Calculated properties

At the DFT (r2SCAN) level, tetragonal ScRuSn (P4/nmm, tetragonal) shows an energy of formation of -0.60 eV/atom.
According to DFT (r2SCAN), orthorhombic Ti6MnRu5 (Immm, orthorhombic) has an interband ε2 (3 eV) of 28 and an interband ε2 (5 eV) of 13.
At the r2SCAN+rVV10 level, PrBi2O4Br (P4/mmm) (remark: 4f moments left out) shows a net moment of 0.00 μB/atom.
At the r2SCAN+rVV10 level, hexagonal FeGa3O6 (P-6m2, hexagonal) shows a volume of 10.2 Å³/atom.
According to vdW-DF2, wurtzite CdSe has an elastic constant C33 of 63.8 GPa, an elastic constant C44 of 10.5 GPa and an elastic constant C66 of 11.9 GPa. Measurements on it find a C33 of 83.6 GPa (hexagonal), a C44 of 13.4 GPa and a C66 of 14.4 GPa (wurtzite, single crystal).
At the r2SCAN+rVV10 level, a Si3Ge(112) [P-4m2] [diamond structure (110)]/La2O3(110) [Ia-3] junction shows a work of separation of 1.94 J/m², a shortest distance across of 1.69 Å and an interface dipole of 3.53 eV.
At the r2SCAN0 level, orthorhombic Lu2ZrO5 (Cmcm, orthorhombic) (remark: without LO-TO splitting) shows a top optical phonon of 742 cm-1.
At the DFT (r2SCAN) level, orthorhombic ordered Hf0.5Zr0.5Si (Amm2, orthorhombic) shows a mean Bader charge (Hf) of 1.34 e, a mean Bader charge (Zr) of 1.33 e and a mean Bader charge (Si) of -1.33 e.